{"compound": "C4 Cl3 Co1 O4 Si1", "space_group": "R3, No. 146", "system": "at 1.5 gigapascals", "method": "PBEsol0", "calculated band gap [eV]": 6.07}
{"compound": "Rh1 Si1 Ti1", "space_group": "Pnma, No. 62", "system": "(100) surface plane, t_film = 9.3 Å", "method": "DFT-HSE06", "calculated band gap [eV]": 0.00}
{"compound": "Co3 Ni2 Pt4", "system": "thin film exposing the (100) face, film thickness ~8 Å, plane indexed on the ordered lattice", "method": "DFT-HSE06", "calculated band gap [eV]": 0.00}
{"compound": "orthorhombic CaMnO3", "method": "GW (G0W0 from r²SCAN)", "calculated band gap [eV]": 2.27, "experimental value": "band gap 1.55 eV (onset of optical conductivity)"}
{"compound": "Mg2CdZnSe4", "space_group": "Amm2", "method": "HLE16", "calculated band gap [eV]": 2.80}
{"compound": "Al1 B2 Hf2 Rh5", "space_group": "P4/mbm, No. 127", "method": "DFT-r2SCAN", "calculated band gap [eV]": 0.00}
{"compound": "Ge1 Ni1 V1", "space_group": "P-6m2, No. 187", "method": "DFT-r2SCAN", "calculated band gap [eV]": 0.00}
{"compound": "Cu2 O7 Sr3", "space_group": "I4/mmm, No. 139", "method": "DFT-HSE06", "calculated band gap [eV]": 0.00}